Simulation summary

- GaO [#92]: r2SCAN lattice vibrational entropy at 50 K 3.6 J/(mol K), lattice vibrational entropy at 100 K 12.4 J/(mol K), lattice vibrational entropy at 200 K 29.6 J/(mol K), lattice vibrational entropy at 298 K 43.8 J/(mol K), lattice vibrational entropy at 600 K 74.0 J/(mol K), lattice vibrational entropy at 1000 K 98.2 J/(mol K)
- Mn3C [#62]: r2SCAN lattice vibrational entropy at 50 K 4.0 J/(mol K), lattice vibrational entropy at 100 K 21.2 J/(mol K), lattice vibrational entropy at 200 K 61.2 J/(mol K), lattice vibrational entropy at 298 K 92.8 J/(mol K), lattice vibrational entropy at 600 K 156.8 J/(mol K), lattice vibrational entropy at 1000 K 206.4 J/(mol K); vs expt.: standard entropy 98.9 J/(mol K) (298 K)
- BaCu2F7 [#15]: r2SCAN lattice vibrational entropy at 50 K 21 J/(mol K), lattice vibrational entropy at 100 K 74 J/(mol K), lattice vibrational entropy at 200 K 178 J/(mol K), lattice vibrational entropy at 298 K 259 J/(mol K), lattice vibrational entropy at 600 K 421 J/(mol K), lattice vibrational entropy at 1000 K 545 J/(mol K)
- CaMn(CO3)2 [#148]: r2SCAN+U lattice vibrational entropy at 50 K 11 J/(mol K), lattice vibrational entropy at 100 K 45 J/(mol K), lattice vibrational entropy at 200 K 117 J/(mol K), lattice vibrational entropy at 298 K 174 J/(mol K), lattice vibrational entropy at 600 K 303 J/(mol K), lattice vibrational entropy at 1000 K 415 J/(mol K)
- TlAgThSe3 [#63]: r2SCAN+rVV10 lattice vibrational entropy at 50 K 63.6 J/(mol K), lattice vibrational entropy at 100 K 134.4 J/(mol K), lattice vibrational entropy at 200 K 226.8 J/(mol K), lattice vibrational entropy at 298 K 283.8 J/(mol K), lattice vibrational entropy at 600 K 387.0 J/(mol K), lattice vibrational entropy at 1000 K 463.2 J/(mol K)
- CrPSeS3 [C2/m]: r2SCAN+rVV10 lattice vibrational entropy at 50 K 13.8 J/(mol K), lattice vibrational entropy at 100 K 45.6 J/(mol K), lattice vibrational entropy at 200 K 108.0 J/(mol K), lattice vibrational entropy at 298 K 156.0 J/(mol K), lattice vibrational entropy at 600 K 252.0 J/(mol K), lattice vibrational entropy at 1000 K 326.4 J/(mol K)
- Li6CuB4O10 [#2]: r2SCAN lattice vibrational entropy at 50 K 13 J/(mol K), lattice vibrational entropy at 100 K 59 J/(mol K), lattice vibrational entropy at 200 K 176 J/(mol K), lattice vibrational entropy at 298 K 290 J/(mol K), lattice vibrational entropy at 600 K 561 J/(mol K), lattice vibrational entropy at 1000 K 800 J/(mol K)
- SrB5O7F3 [#36]: r2SCAN lattice vibrational entropy at 50 K 18 J/(mol K), lattice vibrational entropy at 100 K 58 J/(mol K), lattice vibrational entropy at 200 K 141 J/(mol K), lattice vibrational entropy at 298 K 216 J/(mol K), lattice vibrational entropy at 600 K 406 J/(mol K), lattice vibrational entropy at 1000 K 584 J/(mol K)
- Ba3AlO4 [#62]: r2SCAN lattice vibrational entropy at 50 K 28.8 J/(mol K), lattice vibrational entropy at 100 K 83.2 J/(mol K), lattice vibrational entropy at 200 K 168.8 J/(mol K), lattice vibrational entropy at 298 K 231.2 J/(mol K), lattice vibrational entropy at 600 K 356.8 J/(mol K), lattice vibrational entropy at 1000 K 455.2 J/(mol K)
- Cu2ZnSnSe3S [#8]: r2SCAN lattice vibrational entropy at 50 K 40.8 J/(mol K), lattice vibrational entropy at 100 K 111.2 J/(mol K), lattice vibrational entropy at 200 K 220.0 J/(mol K), lattice vibrational entropy at 298 K 293.6 J/(mol K), lattice vibrational entropy at 600 K 428.8 J/(mol K), lattice vibrational entropy at 1000 K 529.6 J/(mol K)
- TlPd3O4 [#225]: r2SCAN lattice vibrational entropy at 50 K 27.2 J/(mol K), lattice vibrational entropy at 100 K 64.8 J/(mol K), lattice vibrational entropy at 200 K 132.8 J/(mol K), lattice vibrational entropy at 298 K 188.8 J/(mol K), lattice vibrational entropy at 600 K 308.8 J/(mol K), lattice vibrational entropy at 1000 K 406.4 J/(mol K)
- ZnScAlS4 [#74]: r2SCAN lattice vibrational entropy at 50 K 11.2 J/(mol K), lattice vibrational entropy at 100 K 46.2 J/(mol K), lattice vibrational entropy at 200 K 121.8 J/(mol K), lattice vibrational entropy at 298 K 179.9 J/(mol K), lattice vibrational entropy at 600 K 294.7 J/(mol K), lattice vibrational entropy at 1000 K 382.2 J/(mol K)
- monoclinic Sc2O3: r2SCAN lattice vibrational entropy at 50 K 2.5 J/(mol K), lattice vibrational entropy at 100 K 14.5 J/(mol K), lattice vibrational entropy at 200 K 49.5 J/(mol K), lattice vibrational entropy at 298 K 83.0 J/(mol K), lattice vibrational entropy at 600 K 158.0 J/(mol K), lattice vibrational entropy at 1000 K 218.5 J/(mol K); vs expt.: Sc2O3 (Ia-3): standard entropy 77 J/(mol K) (298.15 K, evaluated compilation)
- Nb3Te [Pm-3n]: r2SCAN lattice vibrational entropy at 50 K 8.4 J/(mol K), lattice vibrational entropy at 100 K 38.0 J/(mol K), lattice vibrational entropy at 200 K 91.2 J/(mol K), lattice vibrational entropy at 298 K 127.6 J/(mol K), lattice vibrational entropy at 600 K 195.2 J/(mol K), lattice vibrational entropy at 1000 K 246.0 J/(mol K)
- Al2Se3 [#44]: r2SCAN+rVV10 lattice vibrational entropy at 50 K 20.5 J/(mol K), lattice vibrational entropy at 100 K 55.5 J/(mol K), lattice vibrational entropy at 200 K 114.0 J/(mol K), lattice vibrational entropy at 298 K 156.5 J/(mol K), lattice vibrational entropy at 600 K 238.5 J/(mol K), lattice vibrational entropy at 1000 K 301.0 J/(mol K); vs expt.: Al2Se3 (hexagonal): standard entropy 154.8 J/(mol K) (298 K)
- KNbO(P2O7) [#14]: r2SCAN lattice vibrational entropy at 50 K 26 J/(mol K), lattice vibrational entropy at 100 K 73 J/(mol K), lattice vibrational entropy at 200 K 162 J/(mol K), lattice vibrational entropy at 298 K 234 J/(mol K), lattice vibrational entropy at 600 K 396 J/(mol K), lattice vibrational entropy at 1000 K 535 J/(mol K)